{"formula": "cubic perovskite LiEuH3", "xc": "r2SCAN", "ΔH_f [eV atom⁻¹]": -0.6}
{"formula": "Zr2PtNiGe2", "sg": "R3m, rhombohedral", "xc": "HSE06", "ΔH_f [eV atom⁻¹]": -1.0}
{"formula": "RuNi5", "sg": "Cmmm", "xc": "PET-OMat-S (machine-learned potential)", "ΔH_f [eV atom⁻¹]": 0.1}
{"formula": "La6InSn", "sg": "P4/mmm, tetragonal", "xc": "r2SCAN", "ΔH_f [eV atom⁻¹]": -0.5}
{"formula": "MgCoGe2O6", "sg": "P21/c", "xc": "r²SCAN+U", "ΔH_f [eV atom⁻¹]": -2.0}
{"formula": "chromium arsenate", "sg": "I41md, tetragonal", "xc": "r²SCAN+U", "ΔH_f [eV atom⁻¹]": -1.8, "lab value": "CrAsO4 (phase not stated): formation enthalpy -1062.1 kJ/mol (298.15 K)"}
{"formula": "NaCu4Se3S", "sg": "P3m1, trigonal", "xc": "PET-OMat-S (machine-learned potential)", "ΔH_f [eV atom⁻¹]": -0.3}
{"formula": "CsThReN4", "sg": "P21/m, monoclinic", "xc": "r2SCAN", "ΔH_f [eV atom⁻¹]": -0.9}
{"formula": "MgCr2O4", "sg": "Fd-3m", "xc": "revTPSS", "ΔH_f [eV atom⁻¹]": -2.3, "lab value": "formation enthalpy -1778 kJ/mol (298 K, Kubaschewski's thermochemical tables)"}
{"formula": "Nb2Ga0.25Sn0.75C", "sg": "P63/mmc, hexagonal", "case": "random substitutional alloy", "xc": "r2SCAN", "ΔH_f [eV atom⁻¹]": -0.5}
{"formula": "Sn2P", "sg": "Cmcm, orthorhombic", "xc": "r2SCAN", "ΔH_f [eV atom⁻¹]": 0.1}
{"formula": "YSc2Au2", "sg": "P4/mbm, tetragonal", "xc": "r2SCAN", "ΔH_f [eV atom⁻¹]": -0.7}
{"formula": "Zr3TiIn", "sg": "Cmcm, orthorhombic", "xc": "r2SCAN", "ΔH_f [eV atom⁻¹]": -0.2}
{"formula": "La3Ir4Ge4", "sg": "Immm", "xc": "r2SCAN", "ΔH_f [eV atom⁻¹]": -0.9}
{"formula": "Nb3MnSi2Sn2", "sg": "P-6m2, hexagonal", "xc": "PET-OMat-S (machine-learned potential)", "ΔH_f [eV atom⁻¹]": -0.2}
{"formula": "Cu3Ag", "sg": "C2/c, monoclinic", "xc": "r2SCAN", "ΔH_f [eV atom⁻¹]": 0.1}
{"formula": "δ-Pd2Al3", "sg": "P-3m1, trigonal", "xc": "SCAN", "ΔH_f [eV atom⁻¹]": -1.0}
{"formula": "BiMgSbO6", "sg": "P42nm, tetragonal", "xc": "r2SCAN", "ΔH_f [eV atom⁻¹]": -1.7}
{"formula": "CaScIn6", "sg": "P4/mmm, tetragonal", "xc": "r2SCAN", "ΔH_f [eV atom⁻¹]": -0.4}
{"formula": "CaY2Sn2", "sg": "P4/mbm", "xc": "r2SCAN", "ΔH_f [eV atom⁻¹]": -0.8}
{"formula": "ordered BiAsS0.5Te2.5", "sg": "R3m, rhombohedral", "xc": "rVV10", "ΔH_f [eV atom⁻¹]": -0.1}
{"formula": "ZrGa2Al6", "sg": "C2/m, monoclinic", "xc": "r2SCAN", "ΔH_f [eV atom⁻¹]": -0.1}
{"formula": "BaCo(AsO4)2", "sg": "R-3, rhombohedral", "xc": "r²SCAN+U", "ΔH_f [eV atom⁻¹]": -1.7}
{"formula": "Mg2In9Ga", "sg": "P4/mmm", "xc": "r2SCAN", "ΔH_f [eV atom⁻¹]": 0.0}